DFT results

r2SCAN+rVV10 gives CuCdCl4·4H2O (P-1) (remark: the magnetic order is undecided) a largest atomic moment of 0.66 μB, a magnetisation of 0.00 T and a lead of parallel spins over the best other order of 0.0 meV per magnetic atom.

r2SCAN+rVV10, from the optical spectrum predicts that RbYI3 (P6322) has a plasma energy of the free electrons of 1.86 eV.

HSE predicts that BiI$_2$Cl (Immm, #71) has a calculated band gap of 2.17 eV.

r2SCAN+D3(BJ)-ATM predicts that neutral antisite W on the Ti sublattice (site 2 of 2) in Ti$_3$WC$_4$ (R$\bar{3}$m, #166) (32-atom host supercell) has a density of states within about 0.4 eV of the Fermi level of 0.297 states/eV per atom.

r²SCAN gives SnPd$_3$Mg$_3$Sb$_2$ (I$\bar{4}$m2, #119) a density of 6.69 g/cm³, an energy above competing phases of 11 meV/atom, a cohesive energy of 3.49 eV/atom and a states at Fermi level of 0.40 per eV per atom.

r²SCAN gives SnZnK$_7$Rb (P3m1, #156) a logarithmic mean energy of the phonons that couple in r2SCAN of 6.1 meV and a product of λ and the phonons' mean square energy in r2SCAN of 9 meV².

r2SCAN+D3(BJ) gives CaGaO (P4/nmm) an energy of formation of -1.93 eV per atom.

r²SCAN gives Sn$_2$AgPd (P$\bar{3}$m1, #164) (in the unit cell of PdNiSn$_2$) a resistivity times mean free path, ρλ (in the basal plane) of 9.314 10⁻¹⁶ Ω m² and a resistivity times mean free path, ρλ (along c) of 12.69 10⁻¹⁶ Ω m².

r²SCAN predicts that Ba$_2$TlO$_3$Br (P6$_3$/mmc, #194) has a density of 6.05 g/cm³, an energy above competing phases of -26 meV/atom and a cohesive energy of 4.43 eV/atom.

r2SCAN+rVV10 gives Cr$_2$MgTe$_4$ (Fd$\bar{3}$m, #227) a net moment of 0.86 μB per atom.

GGA-PBE predicts that hcp Li (P63/mmc) (-3% uniaxial strain along [0001]) (remark: doubtful: the k-mesh, or the interpolation on it, may be too coarse) has an energy relative to the unstrained cell of 2.437 meV/atom and a uniaxial stress, positive in tension of -0.791 GPa.

r2SCAN, for the best-conducting or the mean polarisation predicts that GaInAu$_2$Mg$_2$ (P$\bar{4}$m2, #115) has an energy of the lowest plasmon for the best-conducting or the mean polarisation of 2.86 eV.

r²SCAN gives cubic CdO$_2$ (Pa$\bar{3}$, #205) a density of 6.39 g/cm³, an energy above competing phases of 176 meV/atom and a cohesive energy of 2.90 eV/atom.

As measured, CaCN2 (R-3m) at ambient pressure has a volume of 14.54 Å³/atom (diffraction). GGA-PBEsol predicts that CaCN2 (R-3m) (at 8 GPa) has a volume of 13.0 Å³ per atom.

r²SCAN predicts that Na2Li2HfTe4 (C2/m) has a calculated band gap of 0.77 eV.

r2SCAN+D3(BJ) predicts that Sb4S3Se3 (P21/m) has a mean electron mass of 0.34 electron masses.

r2SCAN+D3 predicts that Ga$_2$SrSe$_4$ (Cc, #9) has a density of 4.79 g/cm³ and an energy above competing phases of 37 meV/atom.

r²SCAN predicts that PtThGe (P6$_3$mc, #186) has a density of 12.66 g/cm³, an energy above competing phases of -86 meV/atom, a cohesive energy of 6.37 eV/atom and a states at Fermi level of 0.22 per eV per atom.

Experimentally, Mg2Si (Fm-3m) has a thermal conductivity of 8 W/(m K) (300 K, lattice part, approximate). GGA-PBEsol gives Mg$_2$Si (Fm$\bar{3}$m, #225) a lowest optical phonon at the zone centre (negative if imaginary) of 260.8 cm⁻¹, a mean lattice thermal conductivity at 300 K of 10.43 W/(m K) and a mean lattice thermal conductivity at 300 K with a single isotope of each element of 11.04 W/(m K).

HSE gives InScS$_2$Te (Imm2, #44) a calculated smallest direct gap of 2.454 eV.

GGA-PBEsol predicts that LiBa$_3$ (Fm$\bar{3}$m, #225) has a transverse speed of sound in a polycrystal of 0.987 km/s and an elastic Debye temperature of 89.72 K.

r2SCAN+rVV10 gives Bi$_2$Ag$_3$RbCs$_2$ (R$\bar{3}$m, #166) a density of 6.19 g/cm³ and a cohesive energy of 2.42 eV/atom.

LDA predicts that HfN on 2.1 nm HfO2 and 0.5 nm SiO2, oxygen plane with 3 N, second plane with 4 C has a threshold voltage of -0.264 V, a log10 of the gate leakage of -1.61 A/cm², a channel charge of 17.8 10¹²/cm², an effective work function of 3.93 eV and a work of separation of 8.79 J/m².

GGA-PBEsol gives Hg3STe2 (I-4m2) an energy of formation of -0.13 eV per atom.

HSE06, of the electrons alone, at long wavelengths gives K$_3$NaS$_4$O$_6$ (P$\bar{3}$m1, #164) a birefringence of 0.090 and a refractive index of 1.531.

r2SCAN+rVV10 gives Cs$_2$Po (P4/nmm, #129) a volume of 54.9 Å³ per atom.

r²SCAN predicts that HfSb (Cmcm) has a net moment of 0.00 μB per atom.

GGA-PBE gives Ag2MoS4 (I-42m) a volume of 28.5 Å³ per atom.

TPSS predicts that AlNbN$_2$ (P3m1, #156) (in the unit cell of WAlN$_2$) has a calculated band gap of 0.00 eV.

PET-OMAD-S+D3(BJ) (machine-learned potential) gives a free-standing 2D crystal of MoWS$_2$Se$_2$ (Cm, #8) (N = 2 layers) a cleavage energy of 0.92 J/m².

r2SCAN+U gives Sr2CoRuO6 (C2/m) a density of 5.98 g/cm³ and an energy above competing phases of -4 meV/atom.

Experiment gives ZnSe (cubic, F-43m) a formation enthalpy of -168 kJ/mol. r²SCAN gives ZnSe (P6$_3$/mmc, #194) an energy of formation of -0.51 eV per atom.